Simulation summary

[DFT (r2SCAN)] CsCl-type RuZr, P = 2 GPa: electrical resistivity at 300 K = 6.0 μΩ·cm
[r2SCAN+U+rVV10] Mn2O5S (space group I4_1/amd, No. 141): max. AM spin splitting = 0.30 eV, mean altermagnetic spin-splitting energy ⟨ΔE⟩ = 0.060 eV, energy of the lowest non-altermagnetic order relative to the lowest altermagnetic order = 0.1 meV per magnetic atom
[TPSS] ZnSnTe2 (space group R3m, No. 160): computed E_gap = 0.32 eV
[DFT (r2SCAN)] BeSbAs (space group Pna2_1, No. 33): cell volume per atom = 22.8 Å^3/atom
[HSE06+D3] GaTeI (space group Pnnm, No. 58): magnetic moment = 0.00 μB per atom
[DFT (r2SCAN)] Lu2PbO4 (space group Cmcm, No. 63): magnetic moment = 0.00 μB per atom
[DFT (r2SCAN)] Ni2CoLuB2 (space group P6/mmm, No. 191): bulk modulus B = 220 GPa
[r2SCAN+rVV10] PbHfSe3 (space group Pnma): cell volume per atom = 26.7 Å^3/atom
[hybrid DFT (HSE06)] 4H-SiC (10-10) (space group P6_3mc, No. 186), 8.0-Å-thick slab passivated with hydrogen: surface ionisation energy = 5.68 eV
[PET-OMAD-S (machine-learned potential)] AlB2-type VB2 (space group P6/mmm, No. 191): minimum optical phonon frequency ω_min at the Γ point (imaginary modes negative) = 460.6 1/cm
[r2SCAN, initial state alone] kesterite SnZnCu2Se4 (space group I-4, No. 82), element: Cu: average Cu 2p3/2 binding energy in the initial-state approximation = 931.39 eV, span of 2p3/2 core-level energies over all copper sites without final-state effects = 0.01 eV
[DFT (r2SCAN)] HgPtCs2 (space group P-3m1, No. 164): mass density = 6.71 g/cm3, cohesive energy of the solid = 2.13 eV/atom, Fermi-level density of states = 0.347 per eV per atom
[vdW-DF-cx] TaWMoRh (space group F-43m): E_form = -0.04 eV/atom
[DFT-LDA] ordered Ni2Ge0.5Si0.5 (1 0 0) (space group Pmn2_1, No. 31), thickness t = 5.6 Å: work function = 4.96 eV
[DFT (PBEsol)] NiAs-type PdSb: cell volume per atom = 20.2 Å^3/atom [measured: volume = 20.10 Å³/atom (diffraction)]
[hybrid DFT (HSE06)] CdSiAs2 (space group C222, No. 21): computed E_gap = 1.08 eV [measured: CdSiAs2 (I-42d): band gap = 1.55 eV]
[PBEsol+DMFT at 600 K] Mn(HCO3)2 (space group P2_1/c, No. 14): DMFT magnetic-ion character of the band-edge states (lesser of the two edge values, 0 if there is no gap or a broad band defines it) = 5 %, mean persistent Mn moment (DMFT) = 4.9 μ_B
[DFT (r2SCAN)] Ru7Sc12 (space group Im-3, No. 204), NM calculation: E_form = -0.28 eV/atom
[PW91] NiAs-type MgSe (remark: doubtful: it includes the strain energy of another functional's geometry): energy relative to the rock-salt phase = 8.73 meV/atom
[r2SCAN+rVV10] GaNaCs2P2 (space group Ibam, No. 72): mass density = 4.07 g/cm3, energy relative to the most stable decomposition products = -47 meV/atom, cohesive energy of the solid = 2.76 eV/atom [measured: GaNaCs2P2 (phase not stated): density = 4.01 g/cm³ (orthorhombic, X-ray density)]
[DFT (r2SCAN)] ordered Ta0.5Nb0.5P (space group P-6m2, No. 187): bulk modulus B = 201 GPa
[hybrid DFT (HSE06)] Au3SBr (space group R3m, No. 160): computed smallest direct gap = 2.91 eV
[DFT (r2SCAN)] Al3MgGe (space group P4/nmm, No. 129): mass density = 3.38 g/cm3, energy relative to the most stable decomposition products = 63 meV/atom, cohesive energy of the solid = 3.32 eV/atom, Fermi-level density of states = 0.28 per eV per atom
[DFT (PBEsol)] InPd4LiSi (space group P4/mmm, No. 123): mass density = 9.02 g/cm3, Fermi-level density of states = 0.23 per eV per atom